Fr4NpF10 (I4/m) by HSE06 → calculated direct gap E_g^dir 1.75 eV
CdHgZn2S4 (Ama2) by N12 → calculated VBM–CBM gap 1.3 eV
InAl3N4 (Pmn21) by r2SCAN → ΔE_f -1.2 eV atom⁻¹
NbV3O10(102) surface (P-4m2), outermost layer O (out of VO), subsurface O (out of NbO3), half a layer of O, VO2 (out of VO3), V and VO, from the bulk band edges by HSE06 → surface EA 6.1 eV
La4Si2O7Se3 (I41/amd), O vacancy, site 16h at 0 0.03 0.17 by r²SCAN with HSE06 band edges (remark: further charges may be stable) → zero-phonon transition energy for hole capture by the q = +1 defect 1.75 eV, Franck–Condon shift for hole capture at charge +1 0.60 eV, ⟨ħω⟩ (h⁺ capture, initial q = +1) 36 meV, S (Huang–Rhys, lower bound) for h⁺ capture at q = +1 17.0, classical nonradiative hole-trapping barrier (defect charge +1 before capture) 0.54 eV, luminescence peak if a centre of charge +1 captures a hole radiatively 1.15 eV
BaAuF6 (P-1), at 300 K by r2SCAN → lattice thermal conductivity κ_L 2.0 W/(m·K), isotopically pure lattice thermal conductivity 2.0 W/(m·K), phonon thermal conductivity for a grain size of 100 nm 1.7 W/(m·K), lattice thermal diffusivity α_L 0.82 mm²/s, volumetric heat capacity at constant volume 2.46 MJ/(m³ K), heat-capacity-weighted anharmonic phonon linewidth as a percentage of frequency 3.7
MnSeO3 (manganese(II) selenite) (P21/c), (001)-oriented surface, outermost layer O, subsurface Se, from the bulk band edges by r²SCAN+U → surface EA 2.2 eV
Cs2GeCl6 (caesium hexachlorogermanate) (Fm-3m), vacant Cs site (VCs) by r²SCAN+rVV10 with HSE06 band edges → no. of unpaired electrons for defect charge +2 1, no. of unpaired electrons for defect charge +1 0.00, no. of unpaired electrons for defect charge 0 1, no. of unpaired electrons for defect charge -1 0.00
V5W(PO4)6 (P1) by r²SCAN+U → magnitude of the spin contribution to the tungsten magnetic moment in the presence of SOC 0.41 μB, net μ_spin (SOC) 1.04 μB per formula unit
CaLa2Sb2 (P4/mbm) by r²SCAN+rVV10 → B_0 54 GPa
Th3P4-type Th3As4 by HSE06 → calculated VBM–CBM gap 0.6 eV; vs measured: band gap = 0.43 eV (experimental value quoted from the Gmelin handbook)
P6/mmm TaB2(10-12) on P4/nmm CaHI(001) by r²SCAN+rVV10 with HSE06 band edges (remark: this method failed a lab check: a barrier's change between two metals on one substrate) → electron injection barrier 0.74 eV, hole injection barrier 3.18 eV
Ir3Ni2Cu (P3m1) by r2SCAN → ΔE_f 0.1 eV atom⁻¹
BaCoOS (Cmcm), at 300 K by r2SCAN → phonon frequency below which 50% of the heat is carried 49 cm⁻¹, phonon frequency below which 90% of the heat is carried 175 cm⁻¹
Pr2Ta2O7Cl2 (C2/m) by r2SCAN → maximum polar LO phonon wavenumber 902 cm⁻¹
MgBeS2 (I-42d), substitutional Al impurity at the Be site (AlBe), in the growth that favours it most by r²SCAN with HSE06 band edges → charge-state +1 formation energy (E_F at the VB maximum) -2.66 eV, charge-state 0 formation energy (E_F at the VB maximum) 1.42 eV, charge-state -1 formation energy (E_F at the VB maximum) 5.61 eV
Ca6SnO8 (Fm-3m) by HSE06 → atomic volume 14 Å3/atom
ErAgP2Se6 (P-31c) by r²SCAN+rVV10 → closest P–Se contact distance 2.19 Å, closest Er–Se contact distance 2.83 Å, closest Ag–Se contact distance 2.90 Å
Cs2ThPo3 (C2/m) by r²SCAN+rVV10 → calculated lowest direct bandgap including spin-orbit interaction 1.75 eV
HfO2 (hafnium(IV) oxide) (Pbcn), +1.5% uniaxial strain along [001], other dimensions held by PBEsol (remark: doubtful) → m_h* (harmonic average over directions) 3.283 m0
Mo2RuNi (I4/mmm) by MACE-MPA-0 (machine-learned potential) → G_VRH 99.41 GPa, Young's modulus (Voigt–Reuss–Hill average) 263.4 GPa, relative energy E_rel (reference: P4/mmm structure) -17.65 meV per atom, isotropic Poisson ratio (VRH) 0.325, longitudinal sound speed in the polycrystalline material 6.083 km s⁻¹, isotropic aggregate V_S 3.099 km s⁻¹
Bi12GeO20 (I23), at 300 K by r2SCAN → frequency ω at which the normalized cumulative κ_L of 100 nm grains reaches 50% 30 cm⁻¹, frequency ω at which the normalized cumulative κ_L of 100 nm grains reaches 90% 249 cm⁻¹
MgPdO3 (R3c), at 300 K by r2SCAN → force from third-order IFCs as % of that from second-order IFCs at classical thermal displacements 14, four-phonon share of heat-carrying phonon scattering in per cent 2, percentage contribution of tunneling to thermal conductivity 1
cubic Laves phase LaOs2, recoil-free γ-ray resonance absorption by osmium-189 by r2SCAN → Os Mössbauer isomer shift with respect to the ¹⁸⁹Ir source -1.42 mm/s
Al0.5N0.5 glass, Co in an interstitial position (Co_i), mean over sites by HSE06 (remark: this method missed its lab check in oxides; a learned potential made the glass; only 1 of 6 sites gave a value) → vertical transition level (+2 → +3) relative to the valence band maximum -1.23 eV, +2 → +3 charge transition level below the conduction band bottom, atoms fixed in the relaxed structure of charge state +2 4.84 eV, vertical transition level (+1 → 0) relative to the valence band maximum 3.55 eV, +1 → 0 charge transition level below the conduction band bottom, atoms fixed in the relaxed structure of charge state +1 0.18 eV
Pb2STe (C2/m) by r²SCAN-L (remark: doubtful: it includes the strain energy of another functional's geometry) → energy relative to the C2/m ordering -15.58 meV per atom
Bi2Se3 on SiH by r²SCAN+rVV10 → adhesion energy 8.60 meV Å⁻², separation between the two sheets 2.65 Å, interface dipole barrier 0.0345 eV
V5FeIr4 (P4/mmm), recoil-free γ-ray resonance absorption by iridium-193 by r2SCAN → mean IS (vs. metallic Ir) 1.29 mm/s
CsSbO(OH)4 (P-1) by r2SCAN → linear pressure coefficient of E_g 83.5 meV/GPa, calculated bandgap volume deformation potential α_V -2.11 eV, calculated derivative of the smallest direct gap with respect to ln V -1.82 eV, bulk modulus of elasticity 25.3 GPa
K2DyTmS4 (P2/m) by r²SCAN+rVV10 shifted to the HSE06 gap (remark: 4f levels left out) → direct absorption edge (α = 1 μm⁻¹) 3.95 eV, calculated offset of the absorption onset above the band gap 0.72 eV, direct absorption edge (α = 10 μm⁻¹) 4.04 eV, direct absorption coefficient at 589 nm 0.00 per μm, ideal solar cell efficiency for a 0.5 μm thick absorber with direct absorption only 0.1 %
LiTaCoGa(110) surface (F-43m), 8.3 Å film by PBEsol → vacuum work function 3.4 eV
SrLaRu2O6(120) surface (Pmn21) by r2SCAN → surface formation energy 1.4 J/m2